Calculated properties

HSE06 hybrid DFT gives Te on Na's site in Na2Te2O5 [C2/c] (site 8f at 0.17 0.01 0.71) a transition level (+3/+1) above Ev of 1.58 eV, a transition level (+3/+1) below Ec of 2.51 eV, a transition level (+1/-1) above Ev of 2.41 eV and a transition level (+1/-1) below Ec of 1.68 eV.

r2SCAN meta-GGA predicts that AgAu6Bi [P4/mmm] has a bulk modulus K of 121 GPa.

PET-MAD-S 1.6 (machine-learned potential) gives MgGaTlSe2Te2 [C2] (+4.5% shear strain between [001] and [010]) a lowest ω_opt(Γ) (< 0 if imaginary) of 54.48 1/cm.

r2SCAN meta-GGA gives CuGd2O14S2Te2 [P-1] a maximum spin magnetic moment on a single atom of 6.933 μB.

r2SCAN+U gives Mo4O14Tc [P3m1] a volume per atom of 16.4 Å³/atom.

r2SCAN with spin–orbit coupling gives CuLaS2SeSn [Cmcm] a spin splitting of the valence band of 0.00 meV, a coefficient α of the SOC-induced valence-band spin splitting of 0.00 eV Å, a SOC-induced conduction-band spin splitting of 0.00 meV and a CB spin-splitting coefficient α of 0.00 eV Å.

HSE06 hybrid DFT gives the chlorine-germanium pair (Cl_i–Ge_Si) in Si-I (remark: at or just beyond a band edge in HSE06) an acceptor level (0/-1) above Ev of 1.20 eV and an acceptor level (0/-1) below Ec of -0.06 eV.

r2SCAN meta-GGA gives NP3Sc8Se3 [R-3m] an avg. Bader charge (Sc) of 1.60 e, an avg. Bader charge (P) of -2.05 e, an avg. Bader charge (N) of -2.06 e and an avg. Bader charge (Se) of -1.54 e.

r2SCAN+U gives MoO4Sr2 [Pbca] a second-order elastic constant C11 of 168 GPa, a second-order elastic constant C12 of 75.6 GPa, a second-order elastic constant C13 of 128 GPa, a second-order elastic constant C22 of 240 GPa, a second-order elastic constant C23 of 97.3 GPa and a second-order elastic constant C33 of 179 GPa.

r2SCAN meta-GGA gives Pd2SbSn4 [R-3m] a second-order elastic constant C11 of 104 GPa, a second-order elastic constant C12 of 62.6 GPa, a second-order elastic constant C13 of 66.9 GPa, a second-order elastic constant C33 of 99.8 GPa, a second-order elastic constant C44 of 15.3 GPa and a second-order elastic constant C14 of -3.3 GPa.

r2SCAN meta-GGA predicts that wadsleyite (Mg2O4Si) [Imma] has a volume per atom of 9.6 Å³/atom. When it is measured, the volume is 9.61 Å³/atom (diffraction).

r2SCAN meta-GGA gives B2LuNi2 [C2/c] a DOS at the Fermi level of 0.45 per eV per atom.

r2SCAN+rVV10 predicts that F-43m SiC(111)B on P63/mmc Sc2O2S(0001) has an ideal work of separation (W_sep) of 1.29 J m-2, a shortest distance across the interface of 1.70 Å and an interfacial dipole of 1.68 eV.

r2SCAN meta-GGA gives Cd4FeOTe4 [I-4] a total magnetic moment per atom of 0.40 Bohr magnetons per atom.

r2SCAN+U predicts that AlMnO5Zr [P2_1/c] has a volume per atom of 10.3 Å³/atom.

r2SCAN meta-GGA gives AuHfNTi2 [P4/mmm] a total magnetic moment per atom of 0.00 Bohr magnetons per atom.

r2SCAN meta-GGA gives KNaRuF6 [P-31c] a Vzz at the F nucleus of 13.6 ×10²¹ V/m² and an EFG asymmetry (F) of 0.36.

r2SCAN+rVV10 gives Ga5P3Te3 [Pmm2] (at 300 K) a median group velocity of heat-carrying phonons along the direction of highest thermal conductivity of 1.5 km/s and a median relaxation time of heat-carrying phonons along the highest-κ direction of 27 ps.

r2SCAN50 gives I4In2Sr [C2/m] (-2.4% biaxial strain in the (010) plane, other dimensions held) a calculated lowest direct bandgap of 4.962 eV.

r2SCAN meta-GGA gives MgP2Zn2 [P-3m1] a theoretical density of 4.17 g/cm^3, a formation energy with respect to competing phases of -28 meV per atom and a cohesive energy of the solid of 2.77 eV atom⁻¹.

r2SCAN meta-GGA predicts that CoTa2 [I4/mcm] has a volume per atom of 15.3 Å³/atom. Measurements on CoTa2 (I4/mcm) find a volume of 15.49 Å³/atom (diffraction).

r2SCAN meta-GGA gives AuI2Rb3 [Immm] a lowest ω_opt(Γ) (< 0 if imaginary) of 31.33 1/cm.

GGA-PBEsol gives BaLu2Te4 [Pnma] a total magnetic moment per atom of 0.00 Bohr magnetons per atom.

r2SCAN meta-GGA predicts that AgAuY2 [Fm-3m] has a volume per atom of 23.3 Å³/atom.